PbPo (Fm-3m): theory against experiment

### Density
| source | value | notes |
|---|---|---|
| optB86b-vdW | 9.47 g/cm³ | calculated |
| PBEsol | 9.73 g/cm³ | calculated |
| HSE06 | 9.425 g/cm³ | calculated |
| HSE06+D3 | 10.05 g/cm³ | calculated |
| r2SCAN+rVV10 | 9.54 g/cm³ | calculated |
| r2SCAN | 9.33 g/cm³ | calculated |
| lab | 9.6 g/cm³ | halite |

### Volume
| source | value | notes |
|---|---|---|
| TM | 35.8 Å³/atom | calculated |
| HSE06 | 36.66 Å³/atom | calculated |
| r2SCAN+rVV10 | 36.22 Å³/atom | calculated |
| HSE06+D3 | 34.4 Å³/atom | calculated |
| PET-MAD-S 1.6 (machine-learned potential) | 37.03 Å³/atom | calculated |
| optB86b-vdW | 36.5 Å³/atom | calculated |
| PBEsol | 35.51 Å³/atom | calculated |
| r2SCAN | 37.03 Å³/atom | calculated |
| lab | 35.77 Å³/atom | diffraction |

### Lattice constant a
| source | value | notes |
|---|---|---|
| PBEsol | 6.574 Å | calculated |
| HSE06 | 6.644 Å | calculated |
| r2SCAN | 6.667 Å | calculated |
| lab | 6.59 Å | NaCl type, 298 K |